DFT results

When V_Ge in eulytine-type Bi4Ge3O12 is calculated with r2SCAN with HSE06 band edges, the no. of unpaired e⁻ (charge +3) is 1, the no. of unpaired e⁻ (charge +1) is 1, the no. of unpaired e⁻ (charge 0) is 0.00, the no. of unpaired e⁻ (charge -1) is 1 and the no. of unpaired e⁻ (charge -2) is 0.00.
When Lu11Y5O24 (P1, No. 1) is calculated with r2SCAN shifted to the HSE06 gap, the energy at which direct absorption first reaches 1 per micrometre is 5.47 eV, the calculated optical absorption onset relative to Eg is 0.05 eV, the energy at which direct absorption first reaches 10 per micrometre is 6.51 eV, the α_dir(589 nm) is 0.00 per μm and the ideal solar cell efficiency for a 0.5 μm thick absorber with direct absorption only is 0.0 %.
We ran r2SCAN meta-GGA on Sr3IrCu (Pmmn, No. 59) and found that its electronic density of states at the Fermi level N(EF) is 0.27 per eV per atom.
When Y2PdAl6 (P-3m1, No. 164) is calculated with r2SCAN meta-GGA, the calculated bandgap energy is 0.0 eV.
We ran r2SCAN meta-GGA on Dy2Pt9Ge3 (C2/c, No. 15) and found that its ωp is 1.88 eV, its r.m.s. Fermi speed is 2.63 ×10⁵ m/s, its interconnect figure of merit ρλ is 40.9 ×10⁻¹⁶ Ω m², its min. plasma freq. is 1.48 eV, its ωp,max is 2.09 eV and its ρλ product along the best axis is 34.3 ×10⁻¹⁶ Ω m².
When Sc2RhIr (P4/mmm, No. 123) is calculated with r2SCAN meta-GGA, the wavelength of the reflectance dip is 410 nm and the dip reflectivity R_dip is 27 %.
When AuSe (C2/m, No. 12) is calculated with GGA-PBE, the cell volume per atom is 28 Å3/atom. As measured, it has a volume of 23.02 Å³/atom (diffraction).
We ran HSE06 hybrid DFT on NaAgCdGeO4 (I-4, No. 82) and found that its min. optical phonon freq. at Γ (imag. as negative) is 55.74 1/cm.
We ran r2SCAN meta-GGA on LaCuGa3 (I4mm) and found that its small-sphere absorption in water over the 400–700 nm range is 13 μm²/μm³ and its small-sphere absorption in water over the 700–1350 nm range is 4.9 μm²/μm³.
We ran r2SCAN meta-GGA on Mg8Pd2Sn3 (Cmmm) and found that its L* value is 86, its CIELAB a* is 0.00, its CIE 1976 b* coordinate is 2 and its metric chroma C*ab is 2.
We ran r2SCAN meta-GGA on inverse spinel Mg2TiO4 (Imma, No. 74) and found that its Ti 3d orbital occupancy per atom is 1.9, its occupied Ti 3d band center relative to the valence band maximum is -2.95 eV, its O 2p orbital occupancy per atom is 5.2 and its occupied O 2p band center relative to the valence band maximum is -1.89 eV.
We ran r2SCAN+U+rVV10 on Rb2KNiBr6 (P21/c, No. 14) and found that its net magnetization is 0.1 Bohr magnetons per atom.